* CdCl2 (cadmium chloride) (R-3m), 2D slab, 2 layers: PET-OMat-S+D3(BJ) (machine-learned potential) cleaving energy 0.20 J/m^2
* Na5Al4F17 (sodium aluminum fluoride) (Immm): r2SCAN calculated lowest direct bandgap 5.19 eV
* HfGeSi (Cmcm), element: Ge: PET-OMAD, harmonic (on a structure that the potential relaxed and DFT didn't) wavenumber of the lowest-lying q = 0 optical phonon computed with an ML potential (negative for an unstable mode) 89 cm^-1, highest Γ-point phonon frequency without LO-TO splitting (machine-learning potential) 298 cm^-1, MLIP-predicted frequency of the softest cell-doubling mode (negative for an unstable mode) 61 cm^-1, frequency of the most unstable phonon mode with a machine-learned interatomic potential (negative, or 0 if all modes are stable) 0 cm^-1, highest phonon wavenumber calculated with a machine-learning force field 312 cm^-1, mean phonon frequency ⟨ω⟩ (MLIP) 191 cm^-1
* Na2Li4Br3Cl3 (Cm): r2SCAN mass per unit volume 2.31 g cm⁻³, cohesive energy of the solid 3.25 eV/atom
* B2 AuZn (Pm-3m), +1% uniaxial strain along [111], other dimensions held: PBEsol nearest-neighbor distance averaged over all atoms 2.712 angstrom, distance from gold to the closest atom in its first coordination shell 2.712 angstrom, maximum distance from Au to its first-shell neighbors 2.736 angstrom
* PdTiF6 (palladium titanium fluoride) (R-3): r2SCAN+rVV10 magnetic moment per atom 0.00 μB/atom
* fluorite-type SrCl2 (Fm-3m): PW91 calculated energy band gap 5.26 eV; vs experimental value: band gap = 7.5 eV (Cl K and L2)
* ZnMoTeO6 (P21212): r2SCAN V/N 13.2 Å^3/atom; vs experimental value: volume = 13.16 Å³/atom (293 K, diffraction)
* Au (P63/mmc): r2SCAN mass per unit volume 18.64 g cm⁻³, cohesive energy of the solid 3.42 eV/atom, electronic DOS g(EF) 0.274 per eV per atom; vs experimental value: Au (Fm-3m): cohesive energy = 3.81 eV per atom (0 K); Au (fc cubic, Fm-3m): density = 19.3 g/cm³ (293 K)
* BaMn(CO3)F2 (P63/m): r2SCAN+rVV10 formation enthalpy -2.70 eV/atom
* MgTlSb (Pnma): HSE06 calculated energy band gap 0.60 eV
* RbN3 (rubidium nitride) (P4/mmm): PET-MAD-S 1.6+D3(BJ) (machine-learned potential) K0 22 GPa; vs experimental value: RbN3 (I4/mcm): bulk modulus = 18.4 GPa (295 K, in-situ high-pressure X-ray diffraction)